Ti₄C₃N [Pm-3m, no. 221], on the lattice of Hf4C3N / DFT-PBE / mean distance to the nearest neighbour: 2.310 Å / mean distance from the Ti site to its 6 nearest neighbours: 2.310 Å
RuBeGe [P4/nmm, no. 129] / DFT-r2SCAN / net moment: 0.00 μB/atom
NaNb3Se6 [P-62m] / DFT-r2SCAN (remark: the magnetic order is undecided) / net moment: 0.00 μB/atom
ScInN₂ [R3m, no. 160] / r2SCAN+rVV10 / energy of formation: -1.04 eV/atom
AlPSe₄ [I-4, no. 82] / PET-OMat-S (machine-learned potential) / lowest optical phonon at the zone centre (negative if imaginary): 48.21 cm⁻¹ / mean lattice thermal conductivity at 300 K: 2.668 W/(m K) / lattice thermal conductivity across the c axis at 300 K: 2.567 W/(m K) / lattice thermal conductivity along the c axis at 300 K: 2.872 W/(m K) / mean lattice thermal conductivity at 300 K with a single isotope of each element: 2.719 W/(m K)
D022-TiGa₃, +0.5% biaxial strain in the (001) plane / DFT-r2SCAN / volume: 15.6 Å³/atom; vs experiment: unstrained TiGa3 (I4/mmm): volume 15.75 Å³/atom (diffraction)
Li₂Ag₃H [P-3m1, no. 164] / optB86b-vdW / net moment: 0.00 μB/atom
Mg2Zn4S3Te3 [Cm] / DFT-PBEsol (remark: doubtful) / static permittivity: 9.8
Tl₂MgCl₂F₂ [I4/mmm, no. 139] / r2SCAN+rVV10 / density: 6.28 g/cm³ / energy above competing phases: 147 meV/atom / cohesive energy: 3.77 eV/atom
CuAl [Pmmn, no. 59] / DFT-r2SCAN / volume: 13.2 Å³/atom; vs experiment: CuAl (C2/m): volume 14.03 Å³/atom (diffraction)
Ru₂P [Fm-3m, no. 225] / PET-OMAD-S (machine-learned potential) / volume: 13.7 Å³/atom; vs experiment: Ru2P (Pnma): volume 13.09 Å³/atom (diffraction)
MnRhIr₂O₅F₃ [Pmn2₁, no. 31] / r2SCAN+U / energy of formation: -1.58 eV/atom